r2SCAN predicts that O₁₂ReTm₆ (space group R3̄) has a volume of 12.8 Å³ per atom. Experimentally, O12ReTm6 (R-3) has a volume of 13.15 Å³/atom (diffraction).